compound; symmetry; experiment; functional; result
tetragonal Ba4ZnN; I4_1/a, no. 88; -; r2SCAN; "energy above hull 65 meV/atom; cohesive energy 2.71 eV/atom; states at Fermi level 0.20 per eV per atom; unenhanced Sommerfeld coefficient 2.88 mJ/(mol K²); density 4.10 g/cm³"
hexagonal YRh6P4; P-6m2, no. 187; -; r2SCAN; "energy above hull 54 meV/atom; cohesive energy 5.55 eV/atom; states at Fermi level 0.41 per eV per atom; unenhanced Sommerfeld coefficient 10.7 mJ/(mol K²); density 8.85 g/cm³"
K3Mn2O8; R-3m; -; r2SCAN; "energy above hull 0.0 meV/atom; cohesive energy 4.17 eV/atom; states at Fermi level 0.49 per eV per atom; unenhanced Sommerfeld coefficient 15.1 mJ/(mol K²); density 2.95 g/cm³"
monoclinic ordered Sn0.75Ge0.25Se; P2/c, no. 13; -; r²SCAN+rVV10; "energy above hull 59 meV/atom; cohesive energy 3.52 eV/atom; states at Fermi level 0.006 per eV per atom; unenhanced Sommerfeld coefficient 0.028 mJ/(mol K²); density 5.91 g/cm³; formation energy with spin-orbit coupling -0.352 eV/atom"
monoclinic Y6SiP2Se3; C2/m, no. 12; -; r2SCAN; "energy above hull 1 meV/atom; cohesive energy 5.53 eV/atom; states at Fermi level 0.30 per eV per atom; unenhanced Sommerfeld coefficient 8.4 mJ/(mol K²); density 4.98 g/cm³"
orthorhombic Pt8Au; Immm, no. 71; -; r2SCAN; "energy above hull 30 meV/atom; cohesive energy 5.40 eV/atom; states at Fermi level 1.52 per eV per atom; unenhanced Sommerfeld coefficient 32.31 mJ/(mol K²); density 20.91 g/cm³; formation energy with spin-orbit coupling 0.022 eV/atom"
tetragonal Mg4VPd15; P4/mmm, no. 123; -; r2SCAN; "energy above hull 9 meV/atom; cohesive energy 4.08 eV/atom; states at Fermi level 0.89 per eV per atom; unenhanced Sommerfeld coefficient 41.8 mJ/(mol K²); density 9.63 g/cm³"
Zr4VFe5; P4/mmm; -; r2SCAN; "energy above hull 140 meV/atom; cohesive energy 5.09 eV/atom; states at Fermi level 0.57 per eV per atom; unenhanced Sommerfeld coefficient 13.4 mJ/(mol K²); density 7.29 g/cm³"
orthorhombic Y3Pt3InSn2; Amm2, no. 38; -; r2SCAN; "energy above hull 0.0 meV/atom; cohesive energy 5.43 eV/atom; states at Fermi level 0.35 per eV per atom; unenhanced Sommerfeld coefficient 7.47 mJ/(mol K²); density 10.28 g/cm³; formation energy with spin-orbit coupling -1.155 eV/atom"
monoclinic FrAm2F8; C2/m, no. 12; -; r2SCAN; "energy above hull 0.0 meV/atom; states at Fermi level 0.90 per eV per atom; unenhanced Sommerfeld coefficient 23.3 mJ/(mol K²); density 7.82 g/cm³; formation energy with spin-orbit coupling -3.727 eV/atom"
V6Mn5Co; Immm; -; r2SCAN; "energy above hull 43 meV/atom; cohesive energy 4.25 eV/atom; states at Fermi level 0.51 per eV per atom; unenhanced Sommerfeld coefficient 14.4 mJ/(mol K²); density 6.93 g/cm³"
ErMnSn2; Pbam; -; r2SCAN; "energy above hull 0.0 meV/atom; states at Fermi level 0.56 per eV per atom; unenhanced Sommerfeld coefficient 5.28 mJ/(mol K²); density 8.45 g/cm³; net moment without 4f moments 3.66 μB per formula unit; formation energy with spin-orbit coupling -0.471 eV/atom"
tetragonal Hf2NbTe2; I4/mmm, no. 139; -; r²SCAN+rVV10; "energy above hull 0.0 meV/atom; cohesive energy 5.72 eV/atom; states at Fermi level 0.43 per eV per atom; unenhanced Sommerfeld coefficient 5.00 mJ/(mol K²); density 9.75 g/cm³; formation energy with spin-orbit coupling -0.686 eV/atom"
tetragonal Ca2Cu3GaAl4; P-4m2, no. 115; -; r2SCAN; "energy above hull 79 meV/atom; cohesive energy 3.62 eV/atom; states at Fermi level 0.39 per eV per atom; unenhanced Sommerfeld coefficient 9.2 mJ/(mol K²); density 4.09 g/cm³"
orthorhombic LiYSn; Pnma, no. 62; -; r2SCAN; "energy above hull 0.0 meV/atom; cohesive energy 3.76 eV/atom; states at Fermi level 0.17 per eV per atom; unenhanced Sommerfeld coefficient 1.20 mJ/(mol K²); density 5.11 g/cm³; formation energy with spin-orbit coupling -0.774 eV/atom"
ScAg3; Pm-3n; -; r2SCAN; "energy above hull 37 meV/atom; cohesive energy 3.35 eV/atom; states at Fermi level 0.06 per eV per atom; unenhanced Sommerfeld coefficient 0.60 mJ/(mol K²); density 8.42 g/cm³"
monoclinic Sr6FeIr2O12; C2/m, no. 12; -; r2SCAN; "energy above hull 0.0 meV/atom; cohesive energy 5.36 eV/atom; states at Fermi level 0.07 per eV per atom; unenhanced Sommerfeld coefficient 3.6 mJ/(mol K²); density 6.65 g/cm³; formation energy with spin-orbit coupling -2.333 eV/atom"
monoclinic ordered W0.2Mo0.8; C2/m, no. 12; -; r2SCAN; "energy above hull 3 meV/atom; cohesive energy 6.10 eV/atom; states at Fermi level 0.52 per eV per atom; unenhanced Sommerfeld coefficient 1.22 mJ/(mol K²); density 12.01 g/cm³; formation energy with spin-orbit coupling 0.005 eV/atom"
BaCuSi3; I4mm; -; r2SCAN; "energy above hull 75 meV/atom; cohesive energy 4.24 eV/atom; states at Fermi level 0.19 per eV per atom; unenhanced Sommerfeld coefficient 2.25 mJ/(mol K²); density 4.89 g/cm³"
monoclinic La2Mg3Pd2Al; Cm, no. 8; -; r2SCAN; "energy above hull 3 meV/atom; cohesive energy 3.70 eV/atom; states at Fermi level 0.47 per eV per atom; unenhanced Sommerfeld coefficient 8.80 mJ/(mol K²); density 5.35 g/cm³"
monoclinic SrZr4Te8; C2/m, no. 12; -; r²SCAN+rVV10; "energy above hull 44 meV/atom; cohesive energy 4.71 eV/atom; states at Fermi level 0.42 per eV per atom; unenhanced Sommerfeld coefficient 12.9 mJ/(mol K²); density 5.51 g/cm³; formation energy with spin-orbit coupling -1.167 eV/atom"
Pt2NbAl; P63/mmc; -; r2SCAN; "energy above hull 53 meV/atom; cohesive energy 6.20 eV/atom; states at Fermi level 0.53 per eV per atom; unenhanced Sommerfeld coefficient 5.00 mJ/(mol K²); density 13 g/cm³; formation energy with spin-orbit coupling -0.851 eV/atom"
monoclinic Ca2ZnSi; P2_1/m, no. 11; -; r2SCAN; "energy above hull 27 meV/atom; cohesive energy 3.03 eV/atom; states at Fermi level 0.12 per eV per atom; unenhanced Sommerfeld coefficient 1.12 mJ/(mol K²); density 2.92 g/cm³"
Y5Bi3; P63/mcm; -; r²SCAN+rVV10; "energy above hull 0.0 meV/atom; cohesive energy 4.56 eV/atom; states at Fermi level 0.61 per eV per atom; unenhanced Sommerfeld coefficient 11.44 mJ/(mol K²); density 7.73 g/cm³; formation energy with spin-orbit coupling -0.858 eV/atom"
Sc3NiRu2Sn3; P-62m; -; r2SCAN; "energy above hull 53 meV/atom; cohesive energy 4.95 eV/atom; states at Fermi level 0.70 per eV per atom; unenhanced Sommerfeld coefficient 14.76 mJ/(mol K²); density 7.65 g/cm³; formation energy with spin-orbit coupling -0.600 eV/atom"
tetragonal La2Sb; P4/nmm, no. 129; La2Sb (I4/mmm): density 6.87 g/cm³ (298 K, X-ray density), formation enthalpy -293.8 kJ/mol (300 K, direct-reaction isoperibol calorimetry); r²SCAN+rVV10; "energy above hull 39 meV/atom; cohesive energy 4.80 eV/atom; states at Fermi level 0.59 per eV per atom; unenhanced Sommerfeld coefficient 4.17 mJ/(mol K²); density 6.72 g/cm³; formation energy with spin-orbit coupling -1.054 eV/atom"
monoclinic CrNbS5; P2_1/m, no. 11; -; r²SCAN+rVV10; "energy above hull 4 meV/atom; cohesive energy 4.63 eV/atom; states at Fermi level 0.25 per eV per atom; unenhanced Sommerfeld coefficient 4.06 mJ/(mol K²); density 3.86 g/cm³"
monoclinic La2CoNi2; C2/m, no. 12; -; r2SCAN; "energy above hull 85 meV/atom; cohesive energy 4.50 eV/atom; states at Fermi level 0.67 per eV per atom; unenhanced Sommerfeld coefficient 7.85 mJ/(mol K²); density 7.19 g/cm³"
orthorhombic TiFe14Al; Cmmm, no. 65; -; r2SCAN; "energy above hull 16 meV/atom; cohesive energy 4.68 eV/atom; states at Fermi level 0.53 per eV per atom; unenhanced Sommerfeld coefficient 20.0 mJ/(mol K²); density 7.40 g/cm³"
Sr2ScAs2; Ibam; -; r²SCAN+rVV10; "energy above hull 86 meV/atom; cohesive energy 4.12 eV/atom; states at Fermi level 0.16 per eV per atom; unenhanced Sommerfeld coefficient 1.90 mJ/(mol K²); density 4.21 g/cm³"
Y4GaCBi; Cmcm; -; r2SCAN; "energy above hull 27 meV/atom; cohesive energy 4.91 eV/atom; states at Fermi level 0.12 per eV per atom; unenhanced Sommerfeld coefficient 1.96 mJ/(mol K²); density 5.99 g/cm³; formation energy with spin-orbit coupling -0.720 eV/atom"
ZnP3; Pmmn; -; r2SCAN; "energy above hull 69 meV/atom; cohesive energy 3.09 eV/atom; states at Fermi level 0.07 per eV per atom; unenhanced Sommerfeld coefficient 0.68 mJ/(mol K²); density 3.55 g/cm³"